Compound, Space group, Case, Functional, Result, experiment
GaYC3, P6/mmm, -, r2SCAN, solar absorptance of a flat surface 45 %; −Re(ε)/Im(ε) at a wavelength of 532 nm 0.07; reflectance R at λ = 532 nm 49 %; light transmittance τv of a layer of thickness 10 nm under daylight illumination 28 %; reflectivity difference ΔR between polarisations at λ = 532 nm 13 points, -
HfWCN, P3m1, -, PET-OMAD-S (machine-learned potential), lowest optical phonon frequency at Γ (imaginary shown as negative) 124.0 1/cm, -
PdCs2Se2, Immm, -, PBEsol, crystal density 5.66 g/cc, -
L12 Ni3Mn, Pm-3m, -, r2SCAN, formation energy from the elements -0.2 eV/atom, -
"crystal of MoSe2 with niobium doping of 10^20.7 per cm³, thermally annealed at 675 °C following 1100 °C growth at anion share 0.75 under hydrogen at 10^−4 bar", -, -, VASP (PBEsol), log10 of the p-type carrier density in 1/cm³ 20.70; acceptor depth 0.0840 eV; log10 of the solubility limit in cm⁻³ 21.17; supersaturation in energy terms -0.343 eV, -
sulvanite-type VCu3Se4, -, -, PBE0, theoretical Eg 2.5 eV, -
MoSTe, R3m, -, revPBE, theoretical minimum direct band gap 1.513 eV, -
CsCON, R3c, ISPIN = 1, r2SCAN, volume 20 Å³/atom, -
TiNa2TeO6, R3, -, HSE06, formation energy from the elements -2.0 eV/atom, -
WAlCAs, P3m1, -, PBEsol, Debye temperature from elastic constants 314.0 K, -
SrSnS2, Pm, -, r2SCAN+rVV10, effective hole mass mh* along the direction of largest mass 1.75 mₑ; VB1–VB2 splitting at the VBM 2.58 eV; smallest splitting between the lowest and next conduction bands near the conduction band minimum 1.18 eV; smallest energy separation to the next band among states near the valence band maximum 2.18 eV; splitting between the spin-up and spin-down conduction band minima 0.00 eV; splitting between the spin-up and spin-down valence band maxima 0.00 eV, -
SnKAs, P6_3mc, "temperature: 600, doping: 20", r2SCAN's bands with HSE06's correction to the gap (with spin-orbit coupling), theoretical band gap with SOC (negative for band overlap) 0.87 eV, -
TaKO3, Pm-3m, -, rVV10, theoretical Eg 2.2 eV, "band gap 3.62 eV (cubic perovskite, 286 K, second of two analyses of same data, Faraday effect)"
ScY3O6, R-3, -, HSE06, theoretical Eg 6.2 eV, -
rhombohedral YOF, R-3m, -, PBE, theoretical minimum direct band gap 5.072 eV, band gap 7.2 eV (powder)
LuSBr, Pmmn, "gap: HSE06, wavelength: 589, thickness: 500", "r2SCAN+D4 with independent particles and HSE06's gap, at 589 nm", refractive index at 589 nm (for photon energies below the direct gap) 2.19; birefringence at 589 nm (if below the direct band gap) 0.146, -
GaAsTe, Pmc2_1, -, rev-vdW-DF2, volume 29 Å³/atom, -
V6SeS11, Pmn2_1, -, r2SCAN+rVV10, magnetic moment per atom 0.0 Bohr magnetons per atom, -
SnPtSe4, C2/m, "sheet, 1 layer", PBE+D3(BJ), cleavage energy Ecl 0.4 J/m², -
Mn6Ni3CdF20, P2, -, r2SCAN+U, crystal density 4.43 g/cc, -
Be2CaSb2, P-3m1, -, r2SCAN+rVV10, crystal density 4.57 g/cc; E_coh per atom 3.51 eV/atom, -
GeC, R-3m, +2% strain applied along the [1-100] axis, GFN1-xTB (tight binding), me* 0.14 mₑ, -
CdAu, P6_3/mmc, -, r2SCAN, volume 19 Å³/atom, CdAu (Pm-3m): volume 18.30 Å³/atom (diffraction)
Ni6B, Ccce, -, r2SCAN, largest atom-resolved magnetic moment 0.65 μ_B; magnetisation μ0M 0.39 T; abs(P(EF)) 62 %; energetic preference for ferromagnetism over the lowest-lying alternative ordering 9.2 meV per magnetic atom, -
Cr2V3B2C3, Cmmm, -, r2SCAN, magnetic moment per atom 0.0 Bohr magnetons per atom, -
delafossite RhCuO2, R-3m, -, PBE, me* 0.52 mₑ, -
Heusler TiRu2Al, Fm-3m, -, PBEsol, resistivity ρ at 300 K 22 μΩ·cm, -
UMnBa2O6, Fm-3m, -, r2SCAN+U, crystal density 7.22 g/cc, -
NaCuAs, P63/mmc, on the lattice of NaAgAs, SCAN, theoretical Eg 0.0 eV, -
LiCa2Ga, Fm-3m, -, PBE, magnetic moment per atom 0.0 Bohr magnetons per atom, -
ZrZnNI3, Pmmn, -, r2SCAN+rVV10, electron DOS mass 0.68 mₑ; lightest principal electron mass 0.28 mₑ; energy separation to the next conduction band at the CBM 1.81 eV; hole density-of-states effective mass 3.29 mₑ; effective hole mass mh* along the direction of smallest mass 0.31 mₑ; VB1–VB2 splitting at the VBM 0.22 eV, -
GdKGeS4, P2_1, -, PBE, crystal density 3.53 g/cc; E_hull (compound itself excluded from the hull) -17 meV per atom; E_coh per atom 4.20 eV/atom, -